DFT results

At the DFT-r2SCAN level, YCoZn4 (No. 51) shows a cell volume per atom of 16.2 Å³ per atom.
According to DFT-PBEsol, Ti6Al2O (No. 225) has a cell volume per atom of 14.7 Å³ per atom.
As measured, Sr2CaWO6 (P21/c) has a volume of 13.84 Å³/atom (293 K, diffraction). At the MS2 level, Sr2CaWO6 (P21/c) shows a cell volume per atom of 13.8 Å³ per atom.
According to r2SCAN+rVV10, Rb3Np2ZrS6 (No. 12) has a cell volume per atom of 26.8 Å³ per atom.
At the DFT-HSE06 level, Rb2PbTe2 (No. 72) ((001) in-plane biaxial strain of +0.75%) shows a cell volume per atom of 48.2 Å³ per atom.
According to DFT-PBEsol, Y4S3O4 (No. 38) (pressurized to 4.5 GPa) has a cell volume per atom of 15.8 Å³ per atom.
According to DFT-r2SCAN, PdAuSe4 (No. 10) has a cell volume per atom of 22.7 Å³ per atom.
According to r2SCAN+rVV10, YHSe (P-6m2) has a cell volume per atom of 16.5 Å³ per atom.
According to r2SCAN+rVV10, SrSnS2 (No. 26) has a cell volume per atom of 25.1 Å³ per atom.
According to r2SCAN+rVV10, TlAuUTe3 (No. 11) has a cell volume per atom of 32.5 Å³ per atom.
According to DFT-HSE06, V2W3 (No. 166) has a cell volume per atom of 14.7 Å³ per atom.
At the DFT-r2SCAN level, V4GeC2As (No. 187) shows a cell volume per atom of 11.8 Å³ per atom.
When Pt3Ge2 (Pnma) is measured, the volume is 15.83 Å³/atom (diffraction). At the DFT-r2SCAN level, Pt3Ge2 (No. 63) shows a cell volume per atom of 16.2 Å³ per atom.
According to DFT-r2SCAN, Ba2P6O17 (No. 14) has a cell volume per atom of 18.2 Å³ per atom.
According to DFT-r2SCAN, a randomly mixed alloy of Y3Ga0.75Al0.25C (No. 221) has a cell volume per atom of 22.9 Å³ per atom.
At the r2SCAN+U level, KV(HPO3)2 (Cmc21) shows a cell volume per atom of 12.6 Å³ per atom.